Computed values

N6 Na3 Nb1 Ta2 in C2/m, no. 12
functional: r2SCAN shifted to the HSE06 gap
calculated absorption onset energy minus bandgap: 0.48 eV
E_onset (direct absorption, α = 10/μm): 2.66 eV
direct optical absorption coefficient α at λ = 589 nm: 0.00 per μm
maximum theoretical PV efficiency for a 0.5-micrometer-thick absorber (direct absorption only): 8.6 %

HfV2WO10 in P4
functional: hybrid DFT (HSE06)
ΔHf: -2.57 eV atom⁻¹

Sr3CoScO6 in R-3c, at 300 K
functional: r2SCAN+U
median heat-carrier MFP: 23 nm
median vg (heat carriers): 3.6 km s⁻¹
median heat-carrier lifetime: 7.1 ps

Ni1 Pt1 Si2 in P2_1/m, no. 11, T/K = 300
functional: DFT (r2SCAN)
cubic-to-harmonic force ratio in percent at classical thermal displacements: 18
100 × τ_4ph⁻¹/τ_total⁻¹ for heat-carrying modes: 4
tunnelling contribution as a percentage of thermal conductivity: 2

Ag1 Au6 In3 in P2_1/m, no. 11, (100) face, 8.2 Å thick layer
functional: r2SCAN+SOC
remark: doubtful: it includes the strain energy of another functional's geometry
surface energy σ: 0.68 J/m2

VAu3 in Pm-3m, spins parallel
functional: DFT (PBEsol)
mean density of states in a window of roughly ±0.4 eV centred on EF: 0.998 states/eV per atom
near-EF spin polarization: 52.39 %
largest atomic spin magnetic moment: 2.503 Bohr magnetons

BeGeAs2 in I-42d
functional: DD-r2SCANH with spin-orbit coupling
lowest direct band-to-band transition energy minus band gap in DD-r2SCANH: 0.45 eV

VSe2 in P63mc, on the lattice of TaSe2
functional: PBEsol+DMFT
maximum PM-phase persistent d-shell moment: 0.701 Bohr magnetons
maximum instantaneous local moment of a d shell: 1.910 Bohr magnetons
quasiparticle mass enhancement factor m*/mb: 1.744

YCr2Mn10 in Cmcm
functional: DFT (r2SCAN)
Y-site Vzz: 1.08 ×10²¹ V/m²
EFG asymmetry parameter η at the Y site: 0.03
Cr-site Vzz: 1.93 ×10²¹ V/m²
EFG asymmetry parameter η at the Cr site: 0.47
Cr quadrupolar coupling constant CQ (absolute value): 6.99 MHz
highest zero-field quadrupole resonance frequency of the Cr nuclei: 3.62 MHz

ordered GaTe0.375Se0.125S0.5 in P1, no. 1, neutral Se antisite on the Te site (SeTe) (site 1 of 3), supercell of 32 atoms
functional: HSE06+D3(BJ)
calculated widest band gap in the vicinity of the Fermi level: 1.766 eV
calculated energy gap between occupied and unoccupied states: 1.766 eV

Al2 Ni1 Pt1 in P4/mmm, no. 123
functional: HSE03
average volume per atom: 13.1 Å3/atom

skutterudite YOs4P12
functional: DFT (r2SCAN)
calculated electronic band gap: 0.00 eV
experiment: band gap = 0 eV (filled skutterudite, a metal, no gap)

Ga1 Pt2 Sb1 Ti2 in I-42d, no. 122, T/K = 600
functional: DFT (r2SCAN)
κL along a in a single 100 nm grain: 4.2 W/m·K
lattice thermal conductivity κL of an individual 100 nm crystallite along the b axis: 4.2 W/m·K
single-grain lattice thermal conductivity κl (c axis, 100 nm grain): 4.1 W/m·K

Cu7 Ga5 Zr1 in Imm2, no. 44
functional: DFT (r2SCAN)
Im ε_inter at ħω = 3 eV: 20
Im ε_inter at ħω = 5 eV: 8.8

Au6 Ba1 Bi2 in Immm, no. 71
functional: r2SCAN+rVV10
ΔHf: -0.20 eV atom⁻¹

Cu6Sn5(001) on top of rhombohedral GeTe(11-20)
functional: r2SCAN+rVV10 with HSE06 band edges
remark: this method failed a lab check: a barrier's change between two metals on one substrate
n-SBH: 0.73 eV

ordered Zr0.75Ti0.25O2 in Cmmm, no. 65, (010) face, 10.2 Å thick layer
functional: DFT (PBEsol)
calculated electronic band gap: 1.70 eV

NiCuAl3 in P-3m1
functional: DFT (r2SCAN)
B0: 129 GPa

LiBr(100) deposited on LiF(100)
functional: r2SCAN+rVV10 with HSE06 band edges
valence band offset of the film with respect to the substrate: 3.47 eV
conduction band offset of the film with respect to the substrate: -2.24 eV

Co2Ni3Pd3 in P2/m, -2% uniaxial strain along [010]
functional: PBEsol+DMFT
maximum PM-phase persistent d-shell moment: 1.524 Bohr magnetons
maximum instantaneous local moment of a d shell: 1.871 Bohr magnetons
quasiparticle mass enhancement factor m*/mb: 3.339

Bi2 S6 Ta3 in P6_3/mcm, no. 193
functional: DFT (r2SCAN)
ħω_p (intraband, unscreened): 2.53 eV
energy of the lowest plasmon mode: 20.12 eV
solar absorptance of an opaque sample: 63 %
T_lum (film thickness 10 nm): 44 %
energy width ΔE of the hyperbolic window: 0.00 eV
average imaginary part of the interband relative permittivity (800–2500 nm): 7.8

Cu1 Ge1 Rh2 in P4/mmm, no. 123
functional: DFT (r2SCAN)
germanium 4p occupation number per atom: 2.7
mean energy of the filled germanium 4p states measured from the Fermi level: -4.93 eV

Ir6 Pt1 W5 in Immm, no. 71
functional: DFT (r2SCAN)
nearest-neighbour bond length d(W–Ir): 2.71 Å
nearest-neighbour bond length d(Ir–Pt): 2.77 Å

rubidium acetylide in Pnma, no. 62
functional: DFT (r2SCAN)
dE_g/dP: 28.5 meV/GPa
calculated volume deformation potential of the band gap aV: -0.56 eV
calculated hydrostatic deformation potential of the lowest direct gap (dE/d ln V): 0.15 eV
bulk modulus B: 19.7 GPa

CsLi2SbS4 in I-42m
functional: r2SCAN+rVV10
mean Bader charge on cesium atoms: 0.78 e
mean Bader charge on lithium atoms: 0.91 e
mean Bader charge on antimony atoms: 1.68 e
mean Bader charge on sulfur atoms: -1.07 e

Li2LaPuO2Se2 in P4mm
functional: hybrid DFT (HSE06)
calculated electronic band gap: 2.60 eV

C1 Ge1 Mn3 in I4/mcm, no. 140
functional: DFT (r2SCAN)
remark: without LO-TO splitting
maximum zone-center phonon frequency (no LO-TO splitting): 668 cm^-1

O3 Ra1 Te1 in P2_1/m, no. 11
functional: DFT (r2SCAN)
formation energy relative to the convex hull: 0.0 meV per atom
cohesion energy: 4.50 eV atom⁻¹
ρ: 6.65 g/cm³
E_form (SOC): -2.036 eV atom⁻¹

ZrV6Sn4 in R-3m
functional: DFT (r2SCAN)
Curie–Weiss temperature: -925 K

chalcopyrite InGaP2 in I-42d, Mn on Ga's site, in the growth that favours it most
functional: r2SCAN with HSE06 band edges
remark: further charges may be stable
defect formation energy at the valence band maximum (q = -1): 1.48 eV
defect formation energy at the valence band maximum (q = -2): 4.17 eV

lutetia in R-3c, no. 167
functional: DFT (r2SCAN)
ΔHf: -3.79 eV atom⁻¹
experiment: Lu2O3 (Ia-3): formation enthalpy = -1877 kJ/mol (powder, 298.15 K, assessed combustion calorimetry)

Co19 P12 Y5 in P-62m, no. 189
functional: DFT (r2SCAN)
median-to-maximum ratio of the plasma frequencies along the three principal axes: 0.38
flat-surface solar absorptance: 47 %
light transmittance τv of a layer of thickness 10 nm under daylight illumination: 23 %
plasmonic quality factor −ε1/ε2 at 633 nm: 0.00
reflectance R at λ = 633 nm: 53 %
ΔR between polarizations at 633 nm: 4 points